DFT results

At the r2SCAN+rVV10 level, monoclinic Ba2IrPtGa2 (P21/m) shows a calculated VBM–CBM gap of 0.00 eV. At the r²SCAN level, rhombohedral Y3Ni2 (R-3) shows a degree of current spin polarization (negative when minority-spin dominated) of 0.0 %, a smallest principal value of the plasma frequency tensor of 1.61 eV, a maximum plasma frequency over all directions of 1.83 eV, a ρλ product of 28.5 10⁻¹⁶ Ω m², a best-axis ρλ product of 25.1 10⁻¹⁶ Ω m² and a resistivity scaling figure of merit ρ0 × λ (worst axis) of 30.6 10⁻¹⁶ Ω m². When unstrained CdS (hawleyite, F-43m) is measured, the band gap is 2.33 eV (direct). At the GW (G₀W₀@PBE) level, zinc-blende CdS (F-43m) (+3.6% uniaxial strain along [111]) shows a calculated minimum direct energy gap of 1.791 eV. According to PBEsol+SOC, tetragonal ZrScN2 (P4/mmm) (1 + 1 superlattice) has a DOS within ~0.4 eV of EF of 0.216 states/eV per atom. According to r2SCAN, under hydrostatic pressure, KBeSb (P-6m2) has a hydrostatic bulk modulus of 31 GPa. According to r²SCAN, β-Y2NCl3 has a density ρ of 3.59 g/cm3, a ΔE vs. competing phases of -26 meV/atom and an energy of cohesion of 5.28 eV/atom. At the PET-OMat-S (machine-learned potential) level, rock-salt LaSe (Fm-3m) (+1.5% biaxial strain in the (001) plane, other dimensions held) shows an energy relative to the unstrained structure of 7.081 meV/atom and an avg. in-plane stress (+ = tension) of 2.508 GPa. At the WC level, tetragonal ordered Zr0.5Ti0.5C (P4/nmm) (2 + 2 superlattice) shows a cell volume per atom of 11.5 A^3/atom. According to r²SCAN, Th3CO (P3m1) (remark: the magnetic order is undecided) has a max. atomic moment of 0.07 Bohr magnetons, a Js of 0.05 T and an unsigned degree of spin polarisation at EF of 27 %. At the PBEsol+DMFT at 600 K with no U on the anions level, Ac2NiTcO6 (P4/mmm) (double counting: following, kelvin: 600) shows a magnetic-ion PDOS normalized to the total DOS at the poorer DMFT gap edge (0 when the gap is absent or determined by a wide band) of 0.0 %. According to r2SCAN+rVV10, for the best-conducting or the mean polarisation, tetragonal RaCdBiP (P4/nmm) has a lowest plasmon excitation energy (polarization-averaged or polarized along the best-conducting direction) of 10.57 eV. Measurements on unstrained NaBr (rock-salt, Fm-3m) find a band gap of 7.5 eV (approximate). According to HSE06@PBE, cubic NaBr (Fm-3m) (on the lattice of NaCl) has a calculated minimum direct energy gap of 5.966 eV. In experiments on bulk SrCl2 (Fm-3m), the band gap is 7.5 eV (Cl K and L2). At the r2SCAN+D3(BJ) level, the (010) surface of orthorhombic SrCl2 (Pnnm) (10.0 Å film) shows a calculated VBM–CBM gap of 5.81 eV. According to r²SCAN, monoclinic ordered Ba2.5Sr0.5O5C (C2) has a calculated VBM–CBM gap of 4.44 eV. According to GGA-PBE, monoclinic SmLuO3 (Cm) has a density ρ of 8.70 g/cm3 and a ΔE vs. competing phases of 35 meV/atom. At the r²SCAN level, hexagonal Pt2HfSi (P63/mmc) shows a density ρ of 15.05 g/cm3, an energy of cohesion of 6.63 eV/atom and a D(EF) of 0.67 per eV per atom. In the lab, unstrained CaO (Fm-3m) shows a volume of 13.97 Å³/atom (293 K, diffraction). According to PET-MAD-S 1.6 (machine-learned potential), rock-salt CaO (Fm-3m) (+1.2% biaxial strain in the (001) plane) has a cell volume per atom of 14.1 A^3/atom. At the GGA-PBE level, orthorhombic Ni2Pd5Pt5Si6 (Amm2) shows a density ρ of 11.71 g/cm3, a ΔE vs. competing phases of 13 meV/atom, an energy of cohesion of 5.30 eV/atom and a D(EF) of 0.21 per eV per atom. According to r²SCAN, tetragonal LaCrN2 (P4/nmm) has a net magnetic moment μ of 0.00 μB per atom. At the r²SCAN level, hexagonal ZrWC2 (P-6m2) shows a ΔHf of -0.49 eV/atom. According to DD-r2SCANH, monoclinic Si3ON3H (Pm) has a calculated VBM–CBM gap of 8.20 eV. At the WC level, Ru (at 6 GPa) shows a lowest q = 0 optical phonon frequency ν_opt (minus sign if imaginary) of 202.2 1/cm. According to r2SCAN+rVV10, orthorhombic NaIn4Br5 (Cmcm) has a calculated VBM–CBM gap of 0.82 eV. Measurements on KNbO3 (Amm2) find a static permittivity of 1000 (component associated with r42). According to GGA-PBEsol, orthorhombic KNbO3 (Pnma) has a static k value of 68.4. In experiments on BaMoO4 (I41/a), the volume is 16.67 Å³/atom (298 K, diffraction). At the GGA-PBEsol level, tetragonal BaMoO4 shows a cell volume per atom of 16.3 A^3/atom. Measurements on LiAlO2 (phase not stated) find a formation enthalpy of -1189.6 kJ/mol, or -3.0823 eV/atom (298 K). According to r²SCAN, trigonal LiAlO2 (P3m1) has a ΔHf of -2.91 eV/atom. According to r2SCAN+rVV10, hexagonal Cs2CaGeBr6 (P63mc) has a density ρ of 4.05 g/cm3 and an energy of cohesion of 3.39 eV/atom. As measured, BN (F-43m) at ambient pressure has a highest zone-centre phonon of 1054 cm⁻¹. At the GGA-PBEsol level, c-BN (at 8 GPa) (remark: without LO-TO splitting) shows a top zone-centre optical mode of 1075 1/cm. As measured, Ca2VN3 (C2/c) has a volume of 14.09 Å³/atom (293 K, diffraction). According to GGA-PBE, orthorhombic Ca2VN3 (Cmc21) has a cell volume per atom of 15.3 A^3/atom. Experimentally, AlN (P63mc) has a band gap of 6.2 eV (wurtzite, 300 K, direct). According to PBE+D3(BJ), AlN has a calculated minimum direct energy gap of 4.513 eV. Experiment gives CoFe (Pm-3m) an ordered moment of 2.9 μB (for Fe, ordered alloy, neutron diffraction and magnetometer). At the optB88-vdW level, α′-CoFe shows a density of states at the Fermi level of 0.861 states/eV per atom, an average electron speed at the Fermi level of 3.077 10⁵ m/s, a spin polarisation in the vicinity of the Fermi level of -69.12 % and a maximum site-projected spin moment of 2.718 Bohr magnetons. According to HSE, orthorhombic LiMnO4 (Cmcm) has a calculated smallest direct band-gap energy Eg,dir of 2.70 eV.